First-principles data

| compound | symmetry | system | method | remark | V/N [Å³/atom] | lab value |
|---|---|---|---|---|---|---|
| cubic magnesium chromite | Fd-3m, No. 227 | - | BEEF-vdW | - | 10.7 | volume = 10.33 Å³/atom (diffraction) |
| monoclinic titanium platinum nickel silicide TiPtNi2Si4 | Pm, No. 6 | - | PET-OMat-S (machine-learned potential) | - | 13.8 | - |
| tetragonal intermetallic MgMoRh2 | P4/mmm, No. 123 | - | PBEsol | - | 14.5 | - |
| tetragonal intermetallic Ni3Cu | I4/mmm, No. 139 | - | r²SCAN+rVV10 | - | 10.6 | - |
| čejkaite (sodium uranyl tricarbonate) | Cc, No. 9 | - | r2SCAN | - | 12.5 | volume = 12.68 Å³/atom (298 K, diffraction) |
| α-nickel molybdate | - | +2.4% biaxial strain in the (001) plane | MACE-MPA-0 (machine-learned potential) | - | 13.2 | - |
| monoclinic yttrium ruthenium oxide Y2RuO5 | C2/m, No. 12 | - | r²SCAN+rVV10 | - | 13.0 | - |
| rhombohedral lanthanum gallate | R-3c, No. 167 | at 5 GPa | PET-OMat-S (machine-learned potential) | - | 11.8 | LaGaO3 (R-3c) at ambient pressure: volume = 11.91 Å³/atom (diffraction) |
| Pa3Pt | P42/mcm | - | r2SCAN | - | 23.3 | - |
| trigonal Pb2 S5 Se3 W2 | P3m1, No. 156 | at 2 GPa | rev-vdW-DF2 | doubtful: this method may have relaxed the cell to another structure than the given one | 20.7 | - |
| rhombohedral Mg3 S3 Se2 Zn2 | R3m, No. 160 | - | LDA | - | 22.2 | - |
| Na4BeF6 | Cc | - | r2SCAN | - | 13.7 | - |
| orthorhombic Ru1 Se1 Te1 | Pbca, No. 61 | - | r2SCAN | - | 20.4 | - |
| trigonal Ac1 As1 Au1 H1 | P3m1, No. 156 | - | r2SCAN | - | 20.1 | - |
| Sr2Rh3Sn | R-3m | - | r2SCAN | - | 20.6 | - |
| Mn2Pd2Au | C2/m | - | r2SCAN | - | 15.3 | - |
| Ir3Au2 | R-3m | - | PBEsol | - | 15.2 | - |
| monoclinic Ge1 Pb1 Si2 Sn4 | Cm, No. 8 | - | HSE06 | - | 29.8 | - |
| orthorhombic intermetallic WMoRuCu | Pmm2, No. 25 | - | SevenNet-l3i5 (machine-learned potential) | - | 14.5 | - |
| orthorhombic intermetallic SrCaAu2Zn | Imm2, No. 44 | - | PET-OMat-S (machine-learned potential) | - | 25.2 | - |
| orthorhombic chromium zirconium oxide CrZr4O8 | P2_12_12, No. 18 | - | r2SCAN | - | 11.7 | - |
| orthorhombic Ag2 Ge1 S2 Te1 | Imm2, No. 44 | - | PBEsol | - | 24.4 | - |
| SrCaO2 | R-3m | +1% biaxial strain in the (0001) plane | PBEsol | - | 15.4 | - |
| tetragonal intermetallic Ba5Zn2Sn | I4/mcm, No. 140 | - | r2SCAN | - | 41.7 | - |